Values from experiment

composition, source, cell volume [Å³]
"Hg2Br2 (I4/mmm, Z = 2)", experimental, 242.6
"H24PtN8Cl2 (P21/c, 70 atoms per cell, 123 K, diffraction)", experimental, 671.2